Simulation summary

Measurements on Ag (Fm-3m) find a volume of 16.87 Å³/atom (diffraction). According to PBEsol, Ag [Fm-3m] has a volume per atom of 16.6 Å³ per atom.

According to r2SCAN+rVV10, orthorhombic NaSbTeSe [P212121] has a net spin moment of 0.00 μB/atom.

According to HSE06, tetragonal Na2TlGaTe4 [I-42m] has a computed smallest valence-to-conduction band separation at the same k-point of 0.66 eV.

At the r2SCAN+U level, orthorhombic MnFeF5 [C2221] shows a net spin moment of 0.00 μB/atom.

According to r2SCAN+rVV10, rhombohedral SrZrN2 [R-3m] has a volume per atom of 14.5 Å³ per atom.

At the r2SCAN+rVV10 level, the (311) surface of Na2CoIrS4 [C2/m] (no spin) shows an E_vac − E_VBM of 4.30 eV.

At the phonons alone in PBEsol, at 300 K level, tetragonal PdAg [P4/nmm] shows an electron MFP at 300 K of 28.4 nm.

At the r2SCAN, from the optical spectrum level, tetragonal CaMg2Sn2 [I4/mmm] shows a free-carrier plasma frequency ω_p of 6.58 eV.

At the PBEsol level, orthorhombic TaW2 [Fmmm] shows a unit-cell edge length a of 3.181 Å, a lattice constant b of 4.540 Å, a unit-cell parameter c of 13.50 Å, a D_calc of 18.70 g cm⁻³ and an average nearest-neighbor distance of 2.727 Å.

When unstrained ZnS (β, F-43m) is measured, the band gap is 3.54 eV (300 K). According to PBEsol, zinc-blende ZnS [F-43m] (-1.5% uniaxial strain along [111]) has a computed smallest direct gap of 2.049 eV.

According to MS2, monoclinic IrNi3Ge2Si2 [Pm] has a computed band gap E_g of 0.00 eV.

According to r2SCAN+rVV10, Ti4Ta7C7F2 [P3m1] has a computed band gap E_g of 0.00 eV.

According to HSE06, TlGa3O6 [Cm] has a net spin moment of 0.00 μB/atom.

At the PBE level, cubic CoCuAl2 [Fm-3m] shows a lowest zone-center optical phonon frequency (negative if imaginary) of 152.7 cm⁻¹.

According to r2SCAN+D4, tetragonal GaAsCl8 [P-4] has a formation energy from the elements of -0.95 eV/atom.

At the r²SCAN level, orthorhombic SrLaNi4P4 [Cmmm] shows a B_0 of 94 GPa.

In experiments on unstrained C (graphite, P63/mmc), a = 2.46, c = 6.73 Å. In experiments on unstrained C (pyrolytic graphite, P63/mmc), the density is 2.2 g/cm³ (298 K). According to rev-vdW-DF2, 2H graphite (C) (+1% biaxial strain in the (0001) plane) has a unit-cell edge length a of 2.493 Å, a unit-cell parameter c of 6.632 Å, a D_calc of 2.235 g cm⁻³, an average nearest-neighbor distance of 1.439 Å, a minimum first-shell coordination distance d_min of C of 1.439 Å and a d_max from C to its first coordination shell of 1.439 Å.

According to r²SCAN, tetragonal TaGeSb [P4/nmm] has a volume per atom of 19.1 Å³ per atom.

According to PBEsol, cubic K4BrF3 [Pm-3m] has a hole effective mass (harmonic mean over directions) of 1.774 mₑ, a Hill shear modulus of 12.77 GPa, a Hill-averaged Young's modulus of 32.33 GPa, a Γ-point frequency of the computational cell's topmost phonon branch of 258.3 cm⁻¹, a Voigt-Reuss-Hill Poisson ratio ν_VRH of 0.266 and a v_L (polycrystal) of 4.013 km s⁻¹.

According to PBEsol, orthorhombic Ag2CuSn [Pmm2] has a formation energy from the elements of 0.02 eV/atom.

At the r²SCAN level, trigonal Sc3Be8P8 [P-3m1] shows a direction-averaged CLTE at 300 K (full QHA with r2SCAN) of 9.0 ×10⁻⁶ K⁻¹ and a fraction of the positive contribution to thermal expansion canceled by modes with negative Grüneisen parameters at 300 K (r2SCAN) of 0.0 %.

At the r²SCAN level, tetragonal K2TlAgF4 [P4/mmm] shows a D_calc of 5.27 g cm⁻³ and a cohesive energy (E_coh) of 3.45 eV/atom.

At the r2SCAN+rVV10 level, monoclinic H3OF [Cc] shows a D_calc of 1.44 g cm⁻³ and a cohesive energy (E_coh) of 3.48 eV/atom.

Measurements on Pt (Fm-3m) find a shear modulus of 61 GPa (fcc), a Young's modulus of 167 GPa (polycrystal, drawn), a C11 of 346.7 GPa (fcc, 298 K) and a C12 of 250 GPa (single crystal). At the PBE level, Pt shows a density of states N(E) averaged over approximately E_F ± 0.2 eV of 1.873 states/eV per atom, an average Fermi velocity of 4.122 10⁵ m/s, a Hill shear modulus of 52.41 GPa, a Hill-averaged Young's modulus of 147.0 GPa, an elastic modulus C11 of 308.6 GPa and an elastic modulus C12 of 222.0 GPa.